Calculated properties

formula  symmetry  functional  remark  E_f [eV per atom]  lab value
monoclinic C₄H₄CdN₆S₄  #15  r2SCAN+rVV10  -  0.00  -
monoclinic Bi₂SSeI₂  #6  r2SCAN+rVV10  doubtful: it includes the strain energy of another functional's geometry  -0.62  -
monoclinic neodymium(III) arsenate  #14  DFT-r2SCAN  -  -2.56  -
triclinic K₂TeS₄  #1  r2SCAN+rVV10  -  -0.64  -
tetragonal Sc₄Co₃Ga  #123  MACE-MPA-0 (machine-learned potential)  -  -0.42  -
monoclinic GeMoO₄  #13  DFT-r2SCAN  -  -1.90  -
rhombohedral ScSb₃Se₆  #166  r2SCAN-L  doubtful: it includes the strain energy of another functional's geometry  -0.63  -
hexagonal tantalum mononitride  #194  RPA@r2SCAN  -  -0.93  TaN (phase not stated): formation enthalpy = -252.4 kJ/mol (298 K)
rhombohedral Ta₃WB₃  #160  MACE-MPA-0 (machine-learned potential)  -  -0.42  -
rhombohedral LaOF  R-3m  DFT-HSE06  -  -4.01  formation enthalpy = -1211 kJ/mol, or -4.184 eV/atom (powder, 298 K, oxide melt drop solution calorimetry)
orthorhombic TaNiB  #62  DFT-r2SCAN  -  -0.67  -
AcRhTeO6  P312  DFT-r2SCAN  -  -1.93  -
triclinic Fe₄Ge₃O₁₂  #1  r2SCAN+U  -  -1.65  -
CuAlGe2S6  C2/c  DFT-r2SCAN  -  -0.54  -
ZrCoIrAl  F-43m  DFT-r2SCAN  -  -0.81  -
Li4Sc3AlSe8  R-3m  DFT-r2SCAN  -  -1.65  -
tetragonal Ca₂Pd₄Ge₃Bi  #115  DFT-r2SCAN  -  -0.63  -
orthorhombic Cs₂AuBi  #63  OFR2  -  -0.48  -
tetragonal HfRh₄Cu₂Si  #123  DFT-HSE06  -  -0.77  -
Sc2MgIn5  Amm2  DFT-r2SCAN  -  -0.35  -
hexagonal LaAgAu  #187  DFT-r2SCAN  -  -0.61  -
monoclinic MgPbSn₂Te₄  #10  BLYP  doubtful: it includes the strain energy of another functional's geometry  -0.41  -
rhombohedral MgCdScN  #160  DFT-PBEsol  -  -0.20  -
rhombohedral In₂Al₃As₂Sb₃  #160  DFT-r2SCAN  -  -0.33  -
monoclinic Sm₂GeO₅  #14  DFT-r2SCAN  -  -3.12  -
tetragonal BaCu₂BP  #107  DFT-HSE06  -  -0.05  -
Fe3PdAl4  I4/mmm  DFT-r2SCAN  -  -0.38  -
orthorhombic YMg₃Pt₂  #26  DFT-r2SCAN  -  -0.88  -
trigonal TiSnS₂Te₂  #156  HSE06+D3(BJ)  -  -0.71  -
rhombohedral NiAl₂TiO₆  #146  DFT-r2SCAN  -  -2.86  -
tetragonal Sr₅Sb₂OTe  #123  r2SCAN+rVV10  -  -1.87  -
rhombohedral lithium antimonate  #161  DFT-r2SCAN  -  -1.83  -